DFT results

Q: What does HSE06 hybrid DFT give for Y2GeO5 (yttrium oxyorthogermanate) (Pnma) (temperature: 300)?
A: The lattice thermal conductivity in its best direction at 300 K by the Boltzmann equation in HSE06 is 11.35 W/(m K), the mean lattice thermal conductivity with one isotope of each element at 300 K by the Boltzmann equation in HSE06 is 8.18 W/(m K), the share of the heat-carrying phonons' scattering that is by four-phonon collisions at 300 K by the Boltzmann equation in HSE06 is 2.8 %, the free path beyond which half of the heat is carried at 300 K by the Boltzmann equation in HSE06 is 70.4 nm, the lattice thermal conductivity along a at 300 K by the Boltzmann equation in HSE06 is 6.79 W/(m K) and the lattice thermal conductivity along b at 300 K by the Boltzmann equation in HSE06 is 11.35 W/(m K).

Task: estimate the r2SCAN meta-GGA result for B2 TiRu (+0.75% uniaxial strain parallel to [111]).
Answer: lattice constant a 3.073 Å, density 8.526 g/cm³, mean distance to the nearest neighbour 2.655 Å, shortest distance from Ru to its first shell of neighbours 2.655 Å, longest distance from Ru to its first shell of neighbours 2.679 Å and mean transverse strain -0.240 %
When unstrained TiRu (CsCl type, Pm-3m) is measured, a = 3.06 Å.

Q: What does r2SCAN meta-GGA give for an Al–N defect pair (Al_Ge–N_O) in α-quartz germanium dioxide (remark: Al_Ge–N_O(+2) has rearranged away from the named sites; the host may rearrange around Al_Ge–N_O(+2))?
A: The transition level above valence band (+2/+1) is 0.46 eV.

Task: estimate the r2SCAN meta-GGA result for Ag2Zn(SCN)4 (C2/c).
Answer: highest polar longitudinal frequency 2216 cm-1

Q: What does r²SCAN with HSE06 band edges give for N at the O position (N_O) in LiNbO3-type zinc metastannate?
A: The zero phonon line (hole capture at charge -1) is 2.30 eV.

Task: estimate the r²SCAN+rVV10 result for Ga2Te5 (I4/m).
Answer: calculated band gap 1.18 eV
Measurements on Ga2Te5 (I4/m) find a smallest direct gap of 1.36 eV (film, optical absorption corrected for scattering).

Task: estimate the r²SCAN+rVV10 result for La3Y3ScSe8 (R-3m).
Answer: plasma frequency 3.51 eV, rms Fermi velocity 5.27 ×10⁵ m/s, resistivity times mean free path 22.9 ×10⁻¹⁶ Ω m², lowest plasma frequency 3.48 eV, highest plasma frequency 3.53 eV and resistivity times mean free path along best axis 22.6 ×10⁻¹⁶ Ω m²

Q: What does r²SCAN+rVV10 give for C8H10N4OS2 (P21)?
A: The electrons per atom (filled shells, N 2p) is 3.2, the band centre from the valence band top (filled shells, N 2p) is -5.50 eV, the electrons per atom (filled shells, S 3p) is 4.1 and the band centre from the valence band top (filled shells, S 3p) is -2.37 eV.

Task: estimate the r2SCAN meta-GGA result for CaMn2Bi2 (100) (P21/m) (terminated by Ca over 2 Bi).
Answer: outer atoms move out from slab middle (Ca) -0.46 Å

Q: What does r²SCAN+rVV10 give for Pn-3m SiC2N4(110) on P-3m1 La2O2S(01-11)?
A: The shortest distance across is 1.60 Å.

Q: What does r²SCAN with spin–orbit coupling give for electrons in the conduction band of ordered Ba0.5Sr0.25Ca0.25Se (P2/m)?
A: The highest power factor over relaxation time (300 K) is 9.9 ×10¹⁰ W/(m K² s), the highest power factor over relaxation time (600 K) is 28 ×10¹⁰ W/(m K² s) and the highest power factor over relaxation time (900 K) is 52 ×10¹⁰ W/(m K² s).

Q: What does r²SCAN+rVV10 give for BaBi2O4 (R-3m)?
A: The electron density of states mass is 5.0 m_e, the effective density of conduction states at 300 K is 2.8e+20 per cm³, the distance to the next conduction band is 0.93 eV, the hole mass is 1.5 m_e, the hole density of states mass is 5.9 m_e and the effective density of valence states at 300 K is 3.6e+20 per cm³.